Simulation summary

We ran r2SCAN on BeIr (space group Pm$\bar{3}$m) and found that its density is 15.48 g/cm³, its cohesive energy is 6.04 eV/atom and its states at Fermi level is 0.566 per eV per atom.
When ordered Zr$_{0.5}$Ti$_{0.5}$Si (space group P2$_1$/m) is calculated with PBEsol, the volume is 16.0 Å³ per atom.
When rutile tin(IV) oxide (space group P4$_2$/mnm) is calculated with an optimally tuned hybrid with spin-orbit coupling, the theoretical band gap is 3.65 eV. In experiments on it, the band gap is 3.7 eV (rutile).
We ran PBEsol on AgK$_2$P (space group Cmcm) and found that its lattice constant a is 9.770 Å, its lattice constant b is 7.620 Å, its lattice constant c is 5.885 Å, its density is 3.290 g/cm³ and its mean distance to the nearest neighbour is 2.873 Å. As measured, AgK2P (Cmcm) has a = 9.813, b = 7.694, c = 5.964 Å (diffraction, on the paper's own axes).
We ran r2SCAN on Be-doped cubic BN (10^18.5 cm⁻³) grown at 1500 °C with an anion share of 1 and found that its log10 of the holes per cm³ is 17.82, its log10 of the solubility per cm³ is 19.46 and its supersaturation is -0.663 eV.
We ran r2SCAN+rVV10 on Cu$_4$KP$_2$ (space group R$\bar{3}$m) (wavelength: 633, thickness: 10) and found that its least plasma energy over polarisations is 0.18 eV, its width of the clear window above the lowest plasmon is 0.07 eV, its reflectance at 633 nm is 33 %, its plasmonic quality −ε1/ε2 at 633 nm is 0.00, its lightness L* is 67 and its redness a* is -3.
We ran r2SCAN+U on Fe$_2$Ra$_2$O$_5$ (space group I4/mmm) and found that its density is 7.76 g/cm³ and its energy above competing phases is 65 meV/atom.
When Cu$_3$NaO$_2$ (space group Ibam) is calculated with r2SCAN, the theoretical band gap is 1.17 eV.
When beta-quartz germanium(IV) oxide (space group P6$_2$22) is calculated with rSCAN (remark: doubtful), the hole mass (harmonic mean over directions) is 3.405 m_e.
When NbCrO$_2$ (space group P$\bar{6}$m2) is calculated with r2SCAN, the theoretical band gap is 0.00 eV.
When potassium metazirconate (space group C2/m) is calculated with HSE06, the theoretical least direct gap is 5.80 eV.
When the (010) surface of ZrSb (space group Cmcm) is calculated with r2SCAN, the work function is 4.50 eV.
When BiInCsSb (space group Cmmm) is calculated with r2SCAN+rVV10, the density is 5.93 g/cm³ and the cohesive energy is 2.60 eV/atom.
When KO3Br (space group R3m) (+2.4% biaxial strain in the (0001) plane) is calculated with vdW-DF-cx, the energy relative to the unstrained cell is 2.765 meV/atom and the mean in-plane stress, positive in tension is 1.096 GPa.
When LaPtIn (space group P-62m) is calculated with r2SCAN+rVV10, the bulk modulus is 98 GPa.
When rhombohedral Sb (space group R-3m) (+2% biaxial strain in the (10-10) plane, other dimensions held) is calculated with PBE (remark: doubtful), the density of states within about 0.2 eV of the Fermi level is 0.070 states/eV per atom and the Drude plasma energy (mean over directions) is 1.839 eV.